DFT results

VMnGa (I4mm) / PBEsol+DMFT / electronic heat capacity coefficient γ: 14.196 mJ/(mol K²)
Cu1 Ni2 W1 (P4/mmm) / PBEsol+DMFT / electronic heat capacity coefficient γ: 6.052 mJ/(mol K²)
Co4 Pt1 Rh3 (R3m), at 10 GPa / PBEsol+DMFT / electronic heat capacity coefficient γ: 86.08 mJ/(mol K²)
1T-VTe2 (P-3m1) / PBEsol+DMFT / electronic heat capacity coefficient γ: 15.324 mJ/(mol K²)
Ni (R-3m) / PBEsol+DMFT / electronic heat capacity coefficient γ: 23.52 mJ/(mol K²) [observed: Ni (Fm-3m): Sommerfeld coefficient 7.02 mJ/(mol K²) (low-temperature specific heat)]
Mg1 Pd1 Pt1 Si1 (Pmmm), on the lattice of MgPtPdGe / PBEsol+DMFT / electronic heat capacity coefficient γ: 3.860 mJ/(mol K²)
Rh (P63/mmc), +2% biaxial strain in the (0001) plane, other dimensions held / PBEsol+DMFT / electronic heat capacity coefficient γ: 4.411 mJ/(mol K²) [observed: unstrained Rh (Fm-3m): Sommerfeld coefficient 4.65 mJ/(mol K²) (from 1.8 to 4.2 K, from the heat capacity)]
Ni4 Rh1 (I4/mmm), (0 0 1) surface plane, 8.7 Å film / PBEsol+DMFT / electronic heat capacity coefficient γ: 131.00 mJ/(mol K²)
Ge1 Pd1 Pt1 (P4/nmm) / PBEsol+DMFT / electronic heat capacity coefficient γ: 1.029 mJ/(mol K²)
Sc2TaNbGe2 (P-4m2) / PBEsol+DMFT / electronic heat capacity coefficient γ: 19.104 mJ/(mol K²)
Fe1 Rh1 S4 (P21/c), (0 0 1) surface plane, 11.0 Å film / PBEsol+DMFT / electronic heat capacity coefficient γ: 21.576 mJ/(mol K²)
Co7Ir (I4/mmm) / PBEsol+DMFT / electronic heat capacity coefficient γ: 338.08 mJ/(mol K²)
fct CoPt, -2.25% biaxial strain in the (001) plane, other dimensions held / PBEsol+DMFT / electronic heat capacity coefficient γ: 27.68 mJ/(mol K²)
Al3 In2 Pd1 Y3 (P-62m) / PBEsol+DMFT / electronic heat capacity coefficient γ: 7.101 mJ/(mol K²)
CoPdNi2 (P3m1) / PBEsol+DMFT / electronic heat capacity coefficient γ: 95.88 mJ/(mol K²)
ZrIrNiSn (R3m), -2.4% uniaxial strain along [11-20] / PBEsol+DMFT / electronic heat capacity coefficient γ: 8.084 mJ/(mol K²)
Au1 Co6 In4 Ni1 (P3m1) / PBEsol+DMFT / electronic heat capacity coefficient γ: 79.94 mJ/(mol K²)
Nb1 Pt2 Ti3 (P4/mmm) / PBEsol+DMFT / electronic heat capacity coefficient γ: 20.052 mJ/(mol K²)
Nb2 Rh1 Ta3 (P4/mmm) / PBEsol+DMFT / electronic heat capacity coefficient γ: 13.758 mJ/(mol K²)
L10 NiPt / PBEsol+DMFT / electronic heat capacity coefficient γ: 14.648 mJ/(mol K²) [observed: Pt0.5Ni0.5 (alloy, disordered fcc, Fm-3m): Sommerfeld coefficient 12.81 mJ/(mol K²) (polycrystal, disordered, low-temperature specific heat)]
Hf1 Mo1 Se8 Sn2 (C2/m) / PBEsol+DMFT / electronic heat capacity coefficient γ: 36.52 mJ/(mol K²)
FeV (Pm-3m), -3% biaxial strain in the (001) plane, other dimensions held / PBEsol+DMFT / electronic heat capacity coefficient γ: 23.28 mJ/(mol K²)
CaPdNiP2 (I-4m2), (100) surface, 6.0 Å film / PBEsol+DMFT / electronic heat capacity coefficient γ: 6.335 mJ/(mol K²)
TiMnSb (P4/nmm) / PBEsol+DMFT / electronic heat capacity coefficient γ: 5.286 mJ/(mol K²)